DD-RSH-CAM gives S vacancy in Y3GaS6 in Cmc21 (site 8b at 0.16 0.03 0.29) (remark: further charges may be stable) a (2+/+) charge transition level above the VBM of 2.77 eV, a (2+/+) charge transition level below the CBM of 0.77 eV, a (+/0) charge transition level above the VBM of 3.11 eV and a (+/0) charge transition level below the CBM of 0.42 eV.
r²SCAN gives rhombohedral Sc8As3PS3 in R-3m, #166 a V/N of 20.0 Å3/atom.
HSE06 gives monoclinic Tl2Pb2TeO6 in C2/m, #12 a calculated band gap of 2.60 eV.
r²SCAN predicts that SrAs2O6 in P63/mcm (at 300 K) has an upper cut-off frequency enclosing 50% of the integrated spectral thermal conductivity κ(ω) for 100 nm grains of 111 cm-1 and an upper cut-off frequency enclosing 90% of the integrated spectral thermal conductivity κ(ω) for 100 nm grains of 362 cm-1.
r2SCAN with HSE06 band edges predicts that interstitial F in rutile MgF2 in P42/mnm (in the growth that favours it most) has a midgap formation energy of 1.03 eV.
r²SCAN predicts that orthorhombic PdSc6S4 in Cmcm, #63 has an imaginary part of the interband dielectric function at 3 eV of 5.4 and an imaginary part of the interband dielectric function at 5 eV of 5.2.
HSE06 gives fluorine incorporated on the oxygen sublattice in cubic ordered Cd0.25Zn0.75O in P-43m, #215 (site fraction 1/16) a calculated widest band gap in the vicinity of the Fermi level of 1.638 eV and a calculated E_LUMO − E_HOMO of 0.000 eV. Experiment gives Cd0.25Zn0.75O (alloy, P63mc) a band gap of 2.46 eV (film, near-band-edge luminescence).
r2SCAN+rVV10 gives Cu2CdSnTe3Se in Cm a Se 4p-band center vs. VBM (occupied states) of -3.74 eV.
r²SCAN gives trigonal ordered AgGa0.5Al0.5O2 in P-3m1, #164 a bulk modulus divided by modulus of rigidity of 3.05, a longitudinal wave velocity of 5.94 km/s, a transverse acoustic velocity of 2.84 km/s, an average sound velocity of 3.19 km/s, a Debye temperature of 421 K and a κ_ph,min of 1.3 W m-1 K-1.
HSE06 predicts that monoclinic Cr6CSe2 in C2/m, #12 has a calculated band gap of 0.00 eV.
r²SCAN gives monoclinic CsCr2Te4 in P2/m, #10 (remark: the magnetic order is undecided) a site magnetic moment (max.) of 3.11 μ_B, a saturation magnetization of 0.26 T, a magnitude of the spin polarisation P at the Fermi energy of 39 % and an energy change from FM to the most stable non-FM ordering of 0.0 meV per magnetic atom.
HSE06 predicts that orthorhombic KP in P212121, #19 has a calculated band gap of 1.81 eV.
PBEsol gives tetragonal PdNiInSn in P4mm, #99 an electronic DOS in a window of about ±0.2 eV centered on the Fermi energy of 0.373 states/eV per atom and an average v_F of 6.676 10⁵ m/s.
HSE06 gives orthorhombic Rb5H4Cl in Immm, #71 a Debye temperature from elastic wave velocities of 191.5 K.
r²SCAN gives Hf4Ti2Al3N3 in C2/c a formation energy of -1.20 eV per atom.
r²SCAN predicts that hexagonal Zr6ZnSn2 in P-62m, #189 has a DOS at E_F of 0.93 per eV per atom.
r²SCAN predicts that SrMg2N2 in P-3m1 (+1% biaxial strain in the (0001) plane) has a lowest optical-branch frequency at the BZ center (negative for an imaginary mode) of 139.5 cm-1, a Tr(κ_L)/3 at 300 K of 10.14 W m-1 K-1, a phonon thermal conductivity κ_ph in the plane normal to c at 300 K of 11.12 W m-1 K-1, a lattice thermal conductivity in the c direction at 300 K of 8.192 W m-1 K-1 and a Tr(κ_L)/3 at 300 K with zero isotopic mass variance of 10.30 W m-1 K-1.
r²SCAN gives tetragonal K5Pr4Si4O16F in I-4, #82 a high-frequency relative permittivity of 3.08, a lattice contribution to the permittivity ε_latt of 7.25, a refr. index of 1.76, a birefringence δ of 0.005, an electronic zero-frequency reflectivity R(0) of 0.075 and an α_e of 41.6 Å³ per formula unit.
r2SCAN+rVV10 predicts that monoclinic Cu2HgSiTe2Se2 in C2, #5 has an E above hull of 31 meV/atom, a cohesive energy of the solid of 3.25 eV per atom, a density of 6.44 g/cm^3 and a formation enthalpy with spin-orbit coupling of -0.223 eV per atom.
r2SCAN+rVV10 predicts that the CuZn(110)/TaN-terminated TaN(11−21) (ε-TaN structure) interface has a separation work of 2.47 J/m2, an interfacial work of adhesion (bounded above by 2γ of the metal) of 2.47 J/m2, a contact angle θ of 58 degrees and a vertical distance across the interface of 2.18 Å.
HSE06 gives Sn on Al's site in amorphous LaAlO3 (mean over sites) (remark: this method missed its lab check; a learned potential made the glass) a vertical trap level above the valence band edge for q = +1 → 0 of 5.08 eV, an E_CBM − ε_vert(+1→0) of 0.20 eV, a vertical trap level above the valence band edge for q = 0 → +1 of 1.51 eV, an E_CBM − ε_vert(0→+1) of 3.75 eV, a vertical trap level above the valence band edge for q = 0 → -1 of 4.41 eV and an E_CBM − ε_vert(0→-1) of 0.86 eV.
r2SCAN with spin–orbit coupling gives orthorhombic Cu2CdSiS4 in Pmn21, #31 a spin-splitting energy ΔE (VB) of 1 meV, a valence-band spin-splitting strength α_v of 0.09 eV Å and a conduction-band spin splitting Δ_c of 0.00 meV.
r²SCAN gives orthorhombic MgHf2In3 in Cmmm, #65 a modulus of elasticity in shear of 54.5 GPa, a Young's modulus (Y) of 136 GPa, a Poisson's ratio ν of 0.25, a density of 9.42 g/cm^3, a bulk modulus of 89.8 GPa and a Ranganathan–Ostoja-Starzewski anisotropy index of 0.31.
r2SCAN+rVV10 predicts that a film of AlTi4N3(0001) on Mo2C(010) has an ideal work of separation (W_sep) of 5.17 J/m2, a minimum distance across the interface d_min of 2.08 Å and a Φ(film) − Φ(substrate) of 0.481 eV.